Compound	Space group	System	expt.	Functional	Remark	Result
Ag2Au2O4PbSn	C2	-0.5% biaxial strain parallel to (001)	-	DFT-PBEsol	without LO-TO splitting	maximum zone-center phonon frequency (no LO-TO splitting) 536 cm-1
BeGeN2	P4_12_12	-	BeGeN2 (Pmc21): band gap 4.9 eV (powder, diffuse reflectance)	derived from HSE06 and from r²SCAN's bands fitted to HSE06's (with spin-orbit coupling)	-	calculated SOC-corrected band gap 4.93 eV